Calculated properties

PBEsol gives ordered In0.25Sc0.25Al0.5N (space group I-4) a bulk modulus K of 169 GPa.
MACE-MPA-0+D3(BJ) (machine-learned potential) predicts that rock-salt strontium sulfide (space group Fm-3m) has a bulk modulus K of 53 GPa. In experiments on SrS (Fm-3m), the bulk modulus is 58 GPa (powder).
PBE gives Ag (silver) (space group Fm-3m) (P = 9 GPa) a bulk modulus K of 141 GPa. Experiment gives Ag (Fm-3m) at ambient pressure a bulk modulus of 100.7 GPa (298 K, isothermal).
PBE gives TiMoN2 (space group Imm2) a bulk modulus K of 314 GPa.
PET-OMat-S (machine-learned potential) gives Al3PN2 (space group I-4m2) a bulk modulus K of 140 GPa.
PET-OMAD-S (machine-learned potential) gives Ba4TeS3 (space group Pm-3m) a bulk modulus K of 41 GPa.
r²SCAN gives GdTaRu4Si3 (space group P4/nmm) a bulk modulus K of 196 GPa.
PBEsol gives ordered Hf0.75Zr0.25N (space group Pm-3m) a bulk modulus K of 288 GPa.
PBEsol predicts that chalcopyrite silver gallium selenide (space group I-42d) has a bulk modulus K of 61 GPa. As measured, it has a bulk modulus of 59.8 GPa (chalcopyrite).
r²SCAN gives YNi4Si2 (space group P4_2/mnm) (spin-paired calculation) a bulk modulus K of 167 GPa.
PET-OMat-S (machine-learned potential) predicts that WTa2Pt (space group P4/mmm) has a bulk modulus K of 236 GPa.
PBEsol predicts that rock-salt rubidium chloride (space group Fm-3m) has a bulk modulus K of 17 GPa. Measurements on it find a bulk modulus of 16.3 GPa (295 K, average of room-temperature measurements in Landolt-Börnstein).
r2SCAN+rVV10 predicts that NaBiSe2 (space group R-3m) has a bulk modulus K of 41 GPa.
PET-OMAD-S (machine-learned potential) predicts that TiWRuC (space group P-6m2) has a bulk modulus K of 262 GPa.
PBEsol gives hexagonal magnesium diboride a bulk modulus K of 154 GPa. Experiment gives it a bulk modulus of 151 GPa.
PET-MAD-S 1.6 (machine-learned potential) gives AgPN2 (space group I-42d) a bulk modulus K of 184 GPa.
r²SCAN gives GdCoGa5 (space group P4/mmm) a bulk modulus K of 95 GPa.
PET-OMAD-S (machine-learned potential) predicts that LuBSe3 (space group R-3c) has a bulk modulus K of 57 GPa.
MACE-MPA-0 (machine-learned potential) gives W3MoSi8 (space group C2/m) a bulk modulus K of 295 GPa.
PBEsol predicts that ordered AlAs0.75P0.25 (space group P-43m) has a bulk modulus K of 76 GPa.
r²SCAN gives ordered Ta0.5Nb0.5C (space group P-6m2) a bulk modulus K of 291 GPa.
PBE predicts that delta-titanium nitride has a bulk modulus K of 278 GPa. Experimentally, TiN (Fm-3m) has a bulk modulus of 325 GPa (cubic).
PBEsol predicts that ordered Zn0.25Hg0.75S (space group P-43m) has a bulk modulus K of 64 GPa.
r²SCAN gives GdSc4N5 (space group C2/m) a bulk modulus K of 194 GPa.
PBEsol gives BaPbF4 (space group P4/mmm) a bulk modulus K of 70 GPa.
PET-OMAD-S (machine-learned potential) predicts that IrCuAl2 (space group P4/mmm) has a bulk modulus K of 169 GPa.
r2SCAN+rVV10 predicts that NaAlSi (space group P4/nmm) has a bulk modulus K of 46 GPa.
r²SCAN gives MgHAsO4 (space group Pm) a bulk modulus K of 146 GPa.
r²SCAN gives RuOsB2 (space group Imm2) a bulk modulus K of 348 GPa.
r²SCAN gives ordered Ta0.5Nb0.5CoB2 (space group Pmc2_1) a bulk modulus K of 305 GPa.
PBEsol predicts that ordered Sn0.25Si0.75 (space group P-4m2) (biaxial ε∥ = -0.75%, (001) plane) has a bulk modulus K of 79 GPa.
PBEsol gives TiNbC2 (space group P4/mmm) a bulk modulus K of 296 GPa.